First-principles data

## FeWO₄Cl (space group No. 59), FM configuration
DFT (LDA) results
total magnetic moment per atom: 0.7 μ_B/atom

## KBeCmF6 (space group P21/m)
r2SCAN shifted to the HSE06 gap results
absorption threshold for vertical transitions at α = 1 μm⁻¹: 7.64 eV
calculated absorption threshold measured from the band-gap energy: 0.12 eV
absorption threshold for vertical transitions at α = 10 μm⁻¹: 9.24 eV
direct contribution to the absorption coefficient at 589 nm: 0.00 per μm
η_max of an ideal 0.5 μm thick solar cell (direct transitions only): 0.0 %

## Pr₂Pd₂In (space group No. 127)
DFT (r2SCAN) results
remark: metallic, and in good metals electrons carry most of the heat
K/μ: 2.74
longitudinal speed of sound: 3.79 km s⁻¹
shear sound velocity: 1.88 km s⁻¹
Debye velocity: 2.11 km s⁻¹
characteristic Debye temperature Θ: 217 K
minimal lattice thermal conductivity (k_min): 0.50 W/mK

## Ca4P6N12S (space group I-43m), holes
r2SCAN+SOC results
S at carrier concentration 1e+18 cm⁻³ and T = 900 K: 830 μV K⁻¹
S at carrier concentration 1e+19 cm⁻³ and T = 900 K: 631 μV K⁻¹
S at carrier concentration 1e+20 cm⁻³ and T = 900 K: 433 μV K⁻¹
S at carrier concentration 1e+21 cm⁻³ and T = 900 K: 235 μV K⁻¹

## Ag2Te2O7 (space group Imma)
DFT (r2SCAN) results
R(450 nm): 15 %
R(550 nm): 15 %
R(633 nm): 14 %
R(650 nm): 14 %

## LiTl₂CuSe₂ (space group No. 72)
r2SCAN+rVV10 shifted to the HSE06 gap results
n_∞: 3.20
high-frequency dielectric constant ε_∞: 10.3
real part of the complex refractive index at 589 nm: 4.17
optical birefringence (λ → ∞): 0.205
optical anisotropy Δn (589 nm): 0.492
absorption threshold for vertical transitions at α = 1 μm⁻¹: 1.55 eV

## CoCu5Al4 (space group P3m1)
hybrid DFT (HSE06) results
remark: doubtful: the run may have ended in a false, metastable or unconverged electronic or spin state
mean density of states in a window of roughly ±0.2 eV centred on E_F: 0.283 states/eV per atom
spin polarization near E_F: -14.51 %
largest local spin magnetic moment μ_spin: 2.237 μ_B

## HfFeAl (space group Amm2)
PBEsol+DMFT at 600 K with a fixed double counting results
DMFT magnetic-ion character of the band-edge states (lesser of the two edge values, 0 if there is no gap or a broad band defines it): 0.00 %

## ZrNiSn half-Heusler, electrons
r2SCAN+SOC results
remark: The undoped crystal's own electrons and holes change the coefficient by 10 μV/K or more up to 10¹⁸ per cm³ at 600 K and up to 10¹⁹ at 900 K, and the second set's often at heavier doping and lower temperature too. Those values hang on the gap, and on giving electrons and holes the same relaxation time. HSE06 gives these bands a gap of 0.58 eV
S at carrier concentration 1e+18 cm⁻³ and T = 900 K: -137 μV K⁻¹
S at carrier concentration 1e+19 cm⁻³ and T = 900 K: -291 μV K⁻¹
S at carrier concentration 1e+20 cm⁻³ and T = 900 K: -304 μV K⁻¹
S at carrier concentration 1e+21 cm⁻³ and T = 900 K: -132 μV K⁻¹

## ScZr₆N₈ (space group No. 225)
DFT (r2SCAN) results
interband ε_2 at 0.5 eV: 0.92
interband ε_2 at 0.75 eV: 0.26
interband ε_2 at 1 eV: 0.15
interband ε_2 at 1.25 eV: 0.12
interband ε_2 at 1.5 eV: 0.15
interband ε_2 at 2 eV: 2.8

## CdNi₂F₆ (space group No. 162)
r2SCAN+U results
thermal-conductivity-weighted median phonon mean free path Λ_50 at 300 K (Boltzmann transport, r2SCAN with Hubbard U): 31.6 nm
r2SCAN+U BTE 4ph share of heat-carrying phonon scattering at T = 300 K: 8.1 %

## MgNbCu₄ (space group No. 216)
DFT (r2SCAN) results
volume: 14 Å³ per atom

## SrYGa3O7 (space group Cmm2)
r2SCAN shifted to the HSE06 gap results
RI at 589 nm (along a): 1.81
b-axis refractive index at 589 nm: 1.79
index of refraction for c-polarized light (589 nm): 1.84

## Nd(OH)₂Cl (space group No. 11), electrons
r2SCAN+SOC results
S at carrier concentration 1e+18 cm⁻³ and T = 600 K: -587 μV K⁻¹
S at carrier concentration 1e+19 cm⁻³ and T = 600 K: -390 μV K⁻¹
S at carrier concentration 1e+20 cm⁻³ and T = 600 K: -204 μV K⁻¹
S at carrier concentration 1e+21 cm⁻³ and T = 600 K: -76 μV K⁻¹

## Hf₄C₃Bi₂ (space group No. 166)
DFT (r2SCAN) results
formation energy from the elements: -0.9 eV atom⁻¹

## PbC₄NH₅S₂ (space group No. 2)
DFT (r2SCAN) results
volume: 13 Å³ per atom
observed: volume 12.70 Å³/atom (diffraction)

## Li3SmAs2 (space group P-3m1)
r2SCAN shifted to the HSE06 gap results
remark: 4f levels left out
calculated absorption threshold measured from the band-gap energy: 0.94 eV
absorption threshold for vertical transitions at α = 10 μm⁻¹: 1.69 eV
direct contribution to the absorption coefficient at 589 nm: 25 per μm
η_max of an ideal 0.5 μm thick solar cell (direct transitions only): 6.7 %

## infinite-layer YNiO2 (space group P4/mmm)
AM05+U results
volume: 11 Å³ per atom

## matlockite-type BaBrF (space group No. 129), for T = 300 K
r2SCAN+rVV10 results
lattice contribution to the thermal conductivity along a within one grain of size 100 nm: 2.6 W/mK
grain-interior phonon thermal conductivity parallel to b at 100 nm grain size: 2.6 W/mK
intragrain lattice thermal conductivity along c for a grain size of 100 nm: 1.9 W/mK

## Ti4VFe (space group C2/m)
DFT (r2SCAN) results
titanium 3d density of states at the Fermi energy per eV per titanium atom: 0.71
vanadium 3d density of states at the Fermi energy per eV per vanadium atom: 0.68
iron 3d density of states at the Fermi energy per eV per iron atom: 0.30

## ordered Mg₀.₅Hg₀.₅O (space group No. 166)
DFT (r2SCAN) results
highest phonon frequency ω_max: 754 cm^-1
zone-center wavenumber ν_LO of the highest longitudinal mode: 744 cm^-1
centroid of the phonon DOS: 320 cm^-1
Debye temperature from the mean phonon frequency: 615 K
largest phonon band gap: 130 cm^-1
zero-point vibrational energy: 59.6 meV/atom

## MgPdV₂O₆ (space group No. 15)
r2SCAN+U results
volume: 11 Å³ per atom

## TiAu₃Al (space group No. 221)
DFT (r2SCAN) results
avg. Bader vol. (Ti): 10.2 Å^3
avg. Bader vol. (Au): 22.7 Å^3
avg. Bader vol. (Al): 6.7 Å^3

## ScHfIr₂ (space group No. 139)
DFT (r2SCAN) results
C11: 292 GPa
C12: 148 GPa
C13: 164 GPa
C33: 287 GPa
C44: 85.3 GPa
C66: 102 GPa